## triclinic intermetallic Pd2CuZn8 (space group P-1)
DFT (r2SCAN) results
V/N: 13.7 Å^3/atom

## hexagonal ScRe3N6 (scandium rhenium nitride) (space group P6322)
DFT (r2SCAN) results
V/N: 11.3 Å^3/atom

## monoclinic intermetallic Ru5Ir7 (space group Cm)
DFT (r2SCAN) results
V/N: 13.9 Å^3/atom

## monoclinic PdPaBr6 (palladium protactinium bromide) (space group C2/m)
r2SCAN+rVV10 results
V/N: 31.0 Å^3/atom

## monoclinic intermetallic FeCoPdNi (space group P2/m)
DFT (PBEsol) results
V/N: 11.9 Å^3/atom

## orthorhombic MoNb3Si2Ge2 (space group Pmm2)
PET-OMAD-S (machine-learned potential) results
remark: doubtful: it relaxed to a cell whose proportions differ from the given one's by over 8%
V/N: 16.0 Å^3/atom

## BaCrF6 (space group R-3m), spins ferromagnetic
DFT (PBEsol) results
V/N: 13.6 Å^3/atom
expt.: BaCrF6 (R-3m): volume = 13.83 Å³/atom (diffraction)

## Pd15GaBi4 (space group P4/mmm)
DFT (r2SCAN) results
V/N: 16.7 Å^3/atom

## Pa2GeO6 (space group P-1)
DFT (r2SCAN) results
V/N: 14.2 Å^3/atom

## ZrIrGa5 (space group P4/mmm)
BEEF-vdW results
V/N: 17.7 Å^3/atom

## rhombohedral Ba2PI (space group R3m)
DFT (PBEsol) results
V/N: 38.7 Å^3/atom

## monoclinic YScW2C3 (yttrium scandium tungsten carbide) (space group Cm)
DFT (r2SCAN) results
V/N: 13.9 Å^3/atom

## orthorhombic intermetallic LaScNi2Al4 (space group Amm2)
DFT (r2SCAN) results
V/N: 17.8 Å^3/atom

## Ta2Ir5Si (space group Cmc21)
DFT (r2SCAN) results
V/N: 14.9 Å^3/atom

## orthorhombic HfTiNi2Si2 (hafnium titanium nickel silicide) (space group Amm2)
DFT (r2SCAN) results
V/N: 14.4 Å^3/atom

## monoclinic Pb3SnS4 (lead tin sulfide) (space group C2/m), +0.75% biaxial strain in the (001) plane
DFT (PBEsol) results
V/N: 25.4 Å^3/atom